First-principles data

TaMnIr2 (#225) by r2SCAN meta-GGA => G 75 GPa, Young's modulus 205 GPa
calcium zirconium borate (CaZr(BO3)2) (#148) by r2SCAN meta-GGA => G 58.7 GPa, Young's modulus 152 GPa, Poisson's ratio 0.29, density ρ 3.64 g cm⁻³, inverse volume compressibility 116 GPa, universal anisotropic index 1.2
CsNa3U4Mo2O20 (#2) by r2SCAN meta-GGA => G 22.6 GPa, Young's modulus 57.2 GPa, Poisson's ratio 0.27, density ρ 5.64 g cm⁻³, inverse volume compressibility 32.3 GPa, universal anisotropic index 2.4
CaSb3 (#2) by r2SCAN+rVV10 => G 23.6 GPa, Young's modulus 58.4 GPa, Poisson's ratio 0.24, density ρ 5.65 g cm⁻³, inverse volume compressibility 36.8 GPa, universal anisotropic index 1.2
NbNi2Zn (#225) by r2SCAN meta-GGA => G 52.0 GPa, Young's modulus 143 GPa, Poisson's ratio 0.38, density ρ 8.86 g cm⁻³, inverse volume compressibility 196 GPa, universal anisotropic index 1.3
Na2Tm2B2TeO10 (#14) by r2SCAN meta-GGA => G 52.1 GPa, Young's modulus 136 GPa, Poisson's ratio 0.30, density ρ 5.79 g cm⁻³, inverse volume compressibility 114 GPa, universal anisotropic index 0.54
BaSr2CaIn4 (#166) by r2SCAN meta-GGA => G 16.0 GPa, Young's modulus 40.7 GPa, Poisson's ratio 0.27, density ρ 5.03 g cm⁻³, inverse volume compressibility 29.5 GPa, universal anisotropic index 1.6
Y4Au3Ge (#38) by r2SCAN meta-GGA => G 30 GPa, Young's modulus 80 GPa
La2Al2Si (#63) by r2SCAN meta-GGA => G 47.5 GPa, Young's modulus 116 GPa, Poisson's ratio 0.22, density ρ 4.67 g cm⁻³, inverse volume compressibility 68.2 GPa, universal anisotropic index 0.22
Y4ZnSe3 (#139) by r2SCAN meta-GGA => G 44.5 GPa, Young's modulus 111 GPa, Poisson's ratio 0.25, density ρ 5.63 g cm⁻³, inverse volume compressibility 74.2 GPa, universal anisotropic index 1.2
calcium tin oxide (CaSnO3) (#148) by r2SCAN meta-GGA => G 61 GPa, Young's modulus 160 GPa [experimental value: CaSnO3 (Pnma): shear modulus = 88 GPa (powder, ultrasonic interferometry)]
Fe4Co (I4/mmm) by r2SCAN meta-GGA => G 94 GPa, Young's modulus 242 GPa
ZnS2O6Cl2 (#147) by r2SCAN+rVV10 => G 10.5 GPa, Young's modulus 24.9 GPa, Poisson's ratio 0.19, density ρ 2.49 g cm⁻³, inverse volume compressibility 12.4 GPa, universal anisotropic index 2.1
BaNiCuP2 (I-4m2) by r2SCAN meta-GGA => G 39.5 GPa, Young's modulus 101 GPa, Poisson's ratio 0.27, density ρ 5.67 g cm⁻³, inverse volume compressibility 74.2 GPa, universal anisotropic index 0.99
ordered W0.5Mo0.5O3 (#1) by r2SCAN+U => G 42 GPa, Young's modulus 94 GPa
Cu3Au-type NiPt3 by r2SCAN meta-GGA => G 95.4 GPa, Young's modulus 254 GPa, Poisson's ratio 0.33, density ρ 18.7 g cm⁻³, inverse volume compressibility 254 GPa, universal anisotropic index 0.27
CuHg2InSe4 (#8) by r2SCAN+rVV10 => G 16.3 GPa, Young's modulus 44.5 GPa, Poisson's ratio 0.36, density ρ 7.03 g cm⁻³, inverse volume compressibility 53.5 GPa, universal anisotropic index 0.32
YIrGe2 (Immm) by r2SCAN meta-GGA => G 61 GPa, Young's modulus 158 GPa
MnGa (#166) by r2SCAN meta-GGA => G 55.1 GPa, Young's modulus 135 GPa, Poisson's ratio 0.23, density ρ 7.10 g cm⁻³, inverse volume compressibility 82.5 GPa, universal anisotropic index 0.04
MgCoSb (#129) by r2SCAN meta-GGA => G 44.0 GPa, Young's modulus 111 GPa, Poisson's ratio 0.27, density ρ 6.24 g cm⁻³, inverse volume compressibility 79.5 GPa, universal anisotropic index 0.44
MgIr2Al (#123) by r2SCAN meta-GGA => G 122 GPa, Young's modulus 306 GPa, Poisson's ratio 0.25, density ρ 13 g cm⁻³, inverse volume compressibility 207 GPa, universal anisotropic index 0.04
ScF3 (P3121) by r2SCAN meta-GGA => G 13 GPa, Young's modulus 36 GPa
K3TlCl6 (#14) by r2SCAN+rVV10 => G 6.5 GPa, Young's modulus 17.6 GPa, Poisson's ratio 0.34, density ρ 3.01 g cm⁻³, inverse volume compressibility 18.0 GPa, universal anisotropic index 2.4
Ga2SiTe (#122) by r2SCAN+rVV10 => G 36 GPa, Young's modulus 89 GPa